At the r2SCAN level, FeCo4Ni4 (space group I4/mmm) shows a cell length a of 7.386 Å, a unit-cell parameter c of 3.543 Å, a ρ of 9.044 g cm⁻³, an average nearest-neighbor distance of 2.448 Å and a minimum nearest-neighbour distance of 2.445 Å.

According to r2SCAN, an In_{Zn} center in CuZnGaSe3 (space group Cm) (1/6 substitution) has a cell length a of 13.17 Å, a unit cell dimension b of 4.062 Å, a unit-cell parameter c of 5.618 Å, a mean dopant–neighbour distance over the 4 closest atoms of 2.616 Å and a volume change per atom of 2.311 %.

According to PBEsol, orthorhombic LuFeO3 has a cell length a of 5.552 Å, a unit cell dimension b of 7.482 Å and a unit-cell parameter c of 5.132 Å. Experiment gives it a = 5.547, b = 7.565, c = 5.213 Å (diffraction, on the paper's own axes).

According to r2SCAN, Ti2Fe2Ir2SnAl (space group P-4m2) (-3% uniaxial strain parallel to [110]) has a cell length a of 4.186 Å, a unit-cell parameter c of 6.378 Å, a ρ of 10.96 g cm⁻³, an average nearest-neighbor distance of 2.606 Å, a shortest Fe–neighbor distance in the first coordination shell of 2.596 Å and a maximum first-shell Fe–neighbour separation r_max of 3.332 Å.

According to HSE06, In4AsPSb2 (space group I-4) has a cell length a of 6.279 Å, a unit-cell parameter c of 12.50 Å, a ρ of 5.450 g cm⁻³, an average nearest-neighbor distance of 2.650 Å, a shortest P–neighbor distance in the first coordination shell of 2.581 Å and a maximum first-shell P–neighbour separation r_max of 2.581 Å.

According to r2SCAN, a Mg_{Ag} center in TiMo5IrAg (space group Pmm2) (1/4 substitution) has a cell length a of 4.998 Å, a unit cell dimension b of 5.016 Å, a unit-cell parameter c of 4.977 Å, a mean dopant–neighbour distance over the 12 closest atoms of 2.787 Å and a volume change per atom of -0.127 %.